Computed values

| compound | symmetry | system | theory | result | observed |
|---|---|---|---|---|---|
| Be₃GaSc₂ | R3̄m, No. 166 | - | r²SCAN | bulk modulus B 97 GPa | - |
| AgScSe₂ | R3m, No. 160 | - | PBE | calculated direct band gap 1.46 eV | - |
| UOCl4 | I4/m | - | HSE06 | calculated direct band gap 3.01 eV | - |
| galena (PbS) | Fm3̄m, No. 225 | external pressure of 1 GPa | PET-OMAD-S (machine-learned potential) | bulk modulus B 56 GPa | PbS (galena, Fm-3m) at ambient pressure: bulk modulus 59.3 GPa |
| SiTaW | Ima2, No. 46 | constrained to the HfTaSi lattice | PBE | average DOS within approximately ±0.2 eV of the Fermi level 0.786 states/eV per atom | - |
| NTaW | P3m1, No. 156 | - | PBE | V/N 13.0 Å^3/atom | - |
| BN | F-43m | +3% biaxial strain in the (110) plane | PBEsol | calculated lowest direct bandgap 7.907 eV | BN (hexagonal (layered), P63/mmc): smallest direct gap 6.42 eV (film, 300 K, photocurrent excitation spectroscopy) |
| Al₄As₃Sb | P4̄3m, No. 215 | - | PET-OMAD-S+D3(BJ) (machine-learned potential) | frequency of the lowest Γ-point optical mode (negative values denote imaginary frequencies) 70.72 cm^-1 | - |
| Co₂P | P4/nmm, No. 129 | - | r²SCAN | site magnetic moment (max.) 1.09 μ_B; Js 0.00 T; magnitude of the spin polarization at the Fermi level 0.0 %; energy change from FM to the most stable non-FM ordering -19.8 meV per magnetic atom | - |
| Zr3O4F4 | P-43m | - | r²SCAN | maximum electromechanical coupling coefficient k_t² 0.0 %; highest longitudinal piezoelectric charge constant 0.8 pC/N; e33,max 0.13 C/m²; maximum e31,f 0.14 C/m²; maximum piezoelectric voltage constant g33 4.3 mV m/N; highest thin-film figure of merit for energy harvesting (e31,f²/ε) 0.1 GPa | - |
| CsFeO₄ | P1̄, No. 2 | - | r²SCAN+U | V/N 19.3 Å^3/atom | - |
| CuLi₅S₃ | P3m1, No. 156 | - | r²SCAN | density ρ 2.41 g cm⁻³; signed distance to the hull of all other phases (positive above) 13 meV/atom; atomization energy per atom 3.57 eV/atom | - |